Simulation summary

At the r2SCAN+rVV10 shifted to the HSE06 gap level, K2ReCl4F2 (I4/mmm) shows a photon energy hν at the 1 per micron onset of direct absorption of 3.50 eV, a theoretical offset of the absorption onset above the band gap of 0.69 eV, a photon energy hν at the 10 per micron onset of direct absorption of 3.53 eV, a direct absorption coefficient at 589 nm of 0.00 per μm and a theoretical maximum power conversion efficiency of a 0.5 μm thick solar cell from direct absorption of 1.0 %. According to HISS, NaAlSe2 (C2/c) has a lowest optical phonon frequency at Γ (imaginary shown as negative) of 62.16 cm⁻¹. According to r2SCAN+U, Mn2FeO3 (I-4m2) has an energy above the lowest-energy combination of other phases of 37 meV atom⁻¹. At the r2SCAN+rVV10 level, Ba2Y3Te6 (C2/m) shows a bulk elastic modulus of 38 GPa. According to r²SCAN, TiTcRuSb (F-43m) has a density of states at the Fermi level with spin-orbit coupling of 0.011 per eV per atom. At the r²SCAN level, MgPd5Zn6 (Immm) shows a mean Mg Bader volume of 5.5 Å³, a mean Pd Bader volume of 18.0 Å³ and a mean Zn Bader volume of 12.7 Å³. At the GGA-PBEsol level, YInSc2Te2 (P4mm) shows a DOS near EF (about ±0.4 eV) of 0.878 states/eV per atom and a highest zone-center phonon frequency of the computed cell of 264.0 cm⁻¹. At the r²SCAN level, Mg2BiN (R-3m) shows a DOS near EF (about ±0.2 eV) of 0.099 states/eV per atom. According to HSE06+D3(BJ), Sc2OS2 (P4/nmm) has an atomic volume of 16.6 Å3/atom. According to HSE06, Cu vacancy in Cu2MgTiS4 (I-42m) has a (0/-) level relative to the valence band maximum of 0.16 eV and a (0/-) level's depth below the conduction band minimum of 1.79 eV. At the r2SCAN+rVV10 level, Ge–P–Te–Se glass (42 at.% Ge, 8 at.% P, 19 at.% Te and 31 at.% Se) (remark: a learned potential made the glass) shows a mass per unit volume of 4.836 g/cc, an elastic modulus of 26.954 GPa, a mean coordination number ⟨r⟩ of 2.933, a mean bond distance of 2.520 Å and an energy of formation from the elements of -0.042 eV/atom. At the r2SCAN with HSE06 band edges level, Si on Sb's site in Sr2GaSbO6 (I4/m) (in the growth that favours it most) (remark: further charges may be stable) shows a defect formation energy with EF halfway between the VBM and CBM of 2.94 eV. At the r²SCAN level, SrZnAl2 (Cmcm) shows a ⟨q_Bader⟩(Sr) of 1.30 e, a ⟨q_Bader⟩(Zn) of -1.82 e and a ⟨q_Bader⟩(Al) of 0.26 e. According to r²SCAN, Ti2TlC MAX phase has a ⟨q_Bader⟩(Ti) of 1.51 e, a ⟨q_Bader⟩(Tl) of -0.87 e and a ⟨q_Bader⟩(C) of -2.16 e. At the r2SCAN+U level, Cu2Sc2Ge4O13 (P21/m) shows a Sc quadrupolar coupling magnitude of 16.3 MHz and a max. NQR freq. (Sc) of 3.24 MHz. At the r²SCAN level, non-crystalline Ta–Ti (76 at.% Ta and 24 at.% Ti) (remark: a learned potential made the glass; some cells are partly ordered; this method failed its lab check) shows a total thermal conductivity at 100 K of 2.07 W m⁻¹ K⁻¹, a total thermal conductivity at 150 K of 2.93 W m⁻¹ K⁻¹, a total thermal conductivity at 200 K of 3.77 W m⁻¹ K⁻¹, a total thermal conductivity at 250 K of 4.60 W m⁻¹ K⁻¹, a total thermal conductivity at 400 K of 7.13 W m⁻¹ K⁻¹ and a total thermal conductivity at 500 K of 8.85 W m⁻¹ K⁻¹. At the r²SCAN level, Nb3Sb(PO4)6 (R3) shows an in-plane (ab) hole effective mass of 9.5 m0 and a hole eff. mass (c direction) of 10 m0. In the lab, Co2TiSn (Fm-3m) shows an ordered moment of 1.03 μB (for Co, Moment per Co). At the revPBE level, Heusler Co2TiSn (Fm-3m) shows a spin moment of cobalt of 1.09 Bohr magnetons and a spin moment of titanium of 0.07 Bohr magnetons. According to HSE06, MnSc2Se4 (Fd-3m) has a theoretical Eg of 1.89 eV. According to dielectric-dependent PBE0, the Y0.7Si0.3ON0.43/InGaAs2 insulator-semiconductor interface (remark: a learned potential made the glass; this method failed its lab check) has a theoretical energy gap of the insulator of 4.583 eV. At the r²SCAN level, CaGe3 (I4/mmm) shows an elastic stiffness constant C11 of 114 GPa, an elastic stiffness constant C12 of 23.6 GPa, an elastic stiffness constant C13 of 30.2 GPa, an elastic stiffness constant C33 of 97.4 GPa, an elastic stiffness constant C44 of 27.6 GPa and an elastic stiffness constant C66 of 34.0 GPa. According to r2SCAN+U, BaMnO3 (P63cm) has a ⟨q_Bader⟩(Ba) of 1.65 e, a ⟨q_Bader⟩(Mn) of 1.91 e and a ⟨q_Bader⟩(O) of -1.18 e. According to r²SCAN, La4Ag2N (C2/m) has a worst-axis ρ0λ of 29.8 ×10⁻¹⁶ Ω m² and a spin polarization of the current of 0.0 %. According to r2SCAN+rVV10 with HSE06 band edges, a zinc-on-indium substitution in InBr3 (R-3) (in the growth limit that most favours this defect) has a defect formation energy at the valence band maximum (q = +1) of 1.57 eV, a defect formation energy at the valence band maximum (q = 0) of 2.26 eV and a defect formation energy at the valence band maximum (q = -1) of 3.18 eV. At the r2SCAN+U level, Zn2Pd3O8 (R-3m) (no spin) shows an E_f of -0.85 eV/atom. According to r2SCAN+rVV10, Ra4Te3Se (Cmmm) has an EFG Vzz (Se) of 0.79 ×10²¹ V/m² and an asymmetry parameter of the electric field gradient at Se of 0.81. According to GGA-PBEsol, the (110) surface of TiPdNiAl (F-43m) (12.8 Å film) has a WF of 4.38 eV. According to HSE06, a BaLa2ZnO5(101) slab (I4/mcm) (outermost layer a half-occupied layer of O, subsurface La, from the bulk band edges) has an E_vac − E_CBM of 1.31 eV. At the EAM (force field) level, W3Mo4 (Fmm2) (uniaxially strained by -1.6% along [001]) shows an E(ε) − E(0) of 4.514 meV atom⁻¹ and an axial stress under uniaxial loading (tensile positive) of -5.699 GPa. At the r²SCAN level, SrZrN2 (R-3m) shows a bulk elastic modulus of 162 GPa. At the GGA-PBEsol level, PbSiCSn (P3m1) shows an E_f of 0.63 eV/atom. According to r2SCAN+rVV10, Ni(111) on top of ScPO4(100) (remark: this method failed a lab check: a work of adhesion's change between two substrates) has an interfacial cleavage energy of 0.86 J m-2, a work of adhesion (capped at twice the metal surface energy) of 0.86 J m-2 and a Young contact angle θY of 131 deg.